Simulation summary

## Ti4HF7 (P-43m)
DFT (PBEsol) results
directionally averaged hole effective mass (harmonic mean): 4.617 m₀
largest on-site spin moment: 1.650 μB
ΔH_mix relative to TiH2 (Fm-3m) and TiF2 (Fm-3m): 81.56 meV per atom

## wurtzite aluminium arsenide
PET-OMAD-S (machine-learned potential) results
atomic volume: 22.9 A^3/atom
measured: AlAs (F-43m): volume 22.67 Å³/atom (diffraction)

## La-Pd-Ga-Bi compound La2Pd4Ga3Bi (P-4m2)
r2SCAN meta-GGA results
ε_2 at 3 eV excluding the intraband (Drude) term: 8.2
ε_2 at 5 eV excluding the intraband (Drude) term: 7.7

## IrS2 (C2/m)
r2SCAN meta-GGA results
ε_2 at 0.5 eV excluding the intraband (Drude) term: 14
ε_2 at 0.75 eV excluding the intraband (Drude) term: 9.7
ε_2 at 1 eV excluding the intraband (Drude) term: 12
ε_2 at 1.25 eV excluding the intraband (Drude) term: 14
ε_2 at 1.5 eV excluding the intraband (Drude) term: 13
ε_2 at 2 eV excluding the intraband (Drude) term: 8.7

## tungsten(IV) selenide (P-6m2)
r2SCAN+rVV10 shifted to the HSE06 gap results
n_∞: 3.42
high-frequency relative permittivity: 11.7
RI at 589 nm: 4.19
birefringence in the long-wavelength limit: 0.683
589 nm birefringence: 1.428
lowest photon energy with direct absorption coefficient α_dir ≥ 1 μm⁻¹: 1.99 eV
measured: WSe2 (P63/mmc): refractive index 4.5; WSe2 (layered, uniaxial, P63/mmc): size of the birefringence 1.34 (at 1550 nm, optically negative, spectroscopic ellipsometry)

## Hg2Te2Se3S (Cm)
PET-OMat-S+D3(BJ) (machine-learned potential) results
lowest optical phonon frequency at Γ (imaginary shown as negative): 35.15 cm^-1

## nickel platinum silicide (NiPtSi) (P4/nmm)
DFT-LDA results
electronic density of states near the Fermi level (within about 0.4 eV): 0.159 states/eV per atom

## Sc3Te4 (Pbam)
r2SCAN+rVV10 results
worst-axis ρ_0λ: 70.0 ×10⁻¹⁶ Ω m²

## YMn2P2 (I4/mmm)
r2SCAN meta-GGA results
shortest Mn–P bond length: 2.35 Å
shortest Y–P bond length: 3.03 Å

## magnesium scandium oxide (Mg2Sc6O) (Fm-3m), -4.5% biaxial strain in the (110) plane
HSE12s results
electronic density of states near the Fermi level (within about 0.2 eV): 0.741 states/eV per atom
E(ε) − E(0): 44.27 meV per atom
direction-averaged in-plane stress σ_ip (positive for tension): -7.944 GPa

## pyrite-type SiN2, +1% uniaxial strain along [110]
HSE06+BSE results
refractive index n at 589 nm with electron-hole interaction: 2.353

## cesium lithium plutonium oxide (CsLiPuO3) (P2_1/m)
r2SCAN meta-GGA results
electron effective mass for density of states calculations: 10 m₀
conduction band effective density of states N_c at 300 K: 8.1e+20 per cm³
energy separation to the next conduction band of the same spin: 0.00 eV
E_CBM(opposite spin) − E_CBM: 1.19 eV
effective mass (holes): 2.4 m₀
DOS effective mass m*_DOS (holes): 4.4 m₀

## Mo2TbSbO9 (C2/c)
r2SCAN meta-GGA results
effective hole mass 4° away from the [10−1] direction: 6.4 m₀
effective hole mass 16° away from the [101] direction: 17 m₀
hole effective mass along the b axis: 48 m₀

## Cd2Zn2S2SeTe (C2), 1 + 1 superlattice
revTPSS results
remark: doubtful: it includes the strain energy of another functional's geometry
formation energy per atom: -0.53 eV per atom

## zirconium tin selenide (ZrSnSe2) (R-3m)
r2SCAN+rVV10 results
average interband ε₂ between 800 and 2500 nm: 13

## CsTl3Sn4S6 (P21)
r2SCAN meta-GGA results
bulk elastic modulus: 15 GPa